## CsCa(NO<sub>2</sub>)<sub>3</sub> [R3]
r²SCAN results
ω<sub>max</sub>: 1384 cm^-1
frequency of the uppermost LO branch as q → 0: 1384 cm^-1
centroid of the phonon DOS: 439 cm^-1
Debye temperature from the mean phonon frequency: 841 K
largest gap in the phonon spectrum: 478 cm^-1
zero-point energy correction: 81.6 meV per atom

## Li4NH [I41/a]
r²SCAN results
ω<sub>max</sub>: 984 cm^-1
frequency of the uppermost LO branch as q → 0: 977 cm^-1
centroid of the phonon DOS: 471 cm^-1
Debye temperature from the mean phonon frequency: 904 K
largest gap in the phonon spectrum: 79 cm^-1
zero-point energy correction: 87.7 meV per atom

## FeB-type LaSi [Pnma]
r²SCAN results
ω<sub>max</sub>: 305 cm^-1
centroid of the phonon DOS: 167 cm^-1
Debye temperature from the mean phonon frequency: 320 K
largest gap in the phonon spectrum: 54 cm^-1
zero-point energy correction: 31.0 meV per atom
specific heat at constant volume at 298 K: 0.280 J/g·K
measured: Debye temperature = 317 K (ceramic, calorimetric, heat capacity)

## ordered Cd<sub>0.75</sub>Zn<sub>0.25</sub>O [P-43m]
r²SCAN results
remark: may be too low, without LO-TO splitting
ω<sub>max</sub>: 509 cm^-1